{"formula": "rocksalt HgTe", "xc": "r2SCAN+rVV10", "reflectance at a wavelength of 450 nm [%]": 71, "reflectance at a wavelength of 550 nm [%]": 62, "reflectance at a wavelength of 633 nm [%]": 54, "reflectance at a wavelength of 650 nm [%]": 53}
{"formula": "B2Co5Si", "sg": "I4/mcm", "xc": "r2SCAN", "mean interband ε″ (800–2500 nm)": 37}
{"formula": "In2S2Te", "sg": "R3m", "case": "-1.5% uniaxial strain along [0001]", "xc": "HLE17", "DOS near E_F (about ±0.2 eV) [states/eV per atom]": 0.233}
{"formula": "I4/mmm CsAuCl3(112) on Fd-3m La2Zr2O7(110)", "xc": "r2SCAN+rVV10", "separation work [J m⁻²]": 0.23, "shortest interatomic distance across the interface [angstrom]": 2.79, "interfacial dipole [eV]": 0.53}
{"formula": "chalcopyrite As2MgSi", "case": "+1.5% shear strain between [100] and [001]", "xc": "HSE06", "calculated direct gap E_g,dir [eV]": 1.828, "median of the energy distribution of optical transitions [eV]": 5.074, "strain energy [meV per atom]": 0.773, "σ_shear [GPa]": 0.709, "experiment": "unstrained As2MgSi (I-42d): band gap = 1.83 eV"}
{"formula": "InSbSn2Te5", "sg": "P21", "case": "atomically thin sheet, 2 layers", "xc": "r2SCAN", "E_vac − E_VBM [eV]": 4.59}
{"formula": "La2MgMnO6 (lanthanum magnesium manganese oxide)", "sg": "R-3", "xc": "r2SCAN with spin–orbit coupling", "magnetocrystalline anisotropy coefficient [MJ/m³]": 0.035, "anisotropy energy E_ani [meV per magnetic atom]": 0.025}
{"formula": "NaYbF4 (sodium ytterbium fluoride)", "sg": "P1", "xc": "r2SCAN", "calculated electronic band gap [eV]": 1.11}